Crystal & Symmetry & Case & Functional & Calculated band gap [eV] & experiment \\
\hline
NiInO3 & R3 & - & HSE06 & 2.00 & - \\
K2Sb2TeS3 & P1, #1 & - & HSE06 & 1.67 & - \\
IrAsTe & - & (010) slab, ca. 12 Å thick, outermost tellurium exchanged for sulfur & HISS & 1.80 & - \\
KGa2VO6 & I41/a & - & r2SCAN+U & 3.42 & - \\
6H-ZnS & - & - & GW (G0W0 from r2SCAN) & 3.69 & band gap = 3.84 eV (6H) \\
Mn2Pt9Au & P4/mmm & - & r2SCAN & 0.00 & - \\
MgZn2Fe3O8 & R-3m, #166 & - & HSE06 & 0.00 & - \\
Ga2Al2GeSb2Te & P222, #16 & - & G0W0 with spin-orbit coupling & 1.23 & - \\
Ba3LaSb2O9 & P-3m1, #164 & - & r2SCAN & 0.00 & - \\
Pd2VTe6 & C2/m, #12 & - & HSE06 & 0.00 & - \\
Cu4In2Sn & Cmcm, #63 & - & r2SCAN & 0.00 & - \\
Ag5SbSe4 & Immm, #71 & - & HSE06 & 0.14 & - \\
CaMg5P4 & P-3m1 & - & HSE06 & 1.97 & - \\
CaTiF6 & R-3 & - & HSE06 & 7.13 & - \\
CuCd2InSe4 & Cm & - & HSE06 & 0.66 & CuCd2InSe4 (alloy, F-43m): band gap = 1.05 eV \\
Zr3AlC & Pm-3m, #221 & (001) in-plane biaxial strain of -1% & PBEsol & 0.00 & - \\
TiPtHg & P4/nmm, #129 & +3.6% [100]/[001] shear strain & PBEsol & 0.00 & - \\
Tl5InO4 & C2/m & - & HSE06 & 0.68 & - \\
NaAgCaBr4 & Imma, #74 & - & HSE06 & 4.32 & - \\
Ca2Zn2GeSi & P-6m2, #187 & - & HSE06 & 0.00 & - \\
C9H24CoNP2S & P-1 & - & HSE06 & 4.11 & - \\
CaMgMo2N6 & P1 & - & LDA & 0.32 & - \\
Pt7Ni3 & C2/m, #12 & FM ordering & r2SCAN & 0.00 & - \\
C13H11N3O2 & P-1, #2 & - & HSE06 & 2.81 & - \\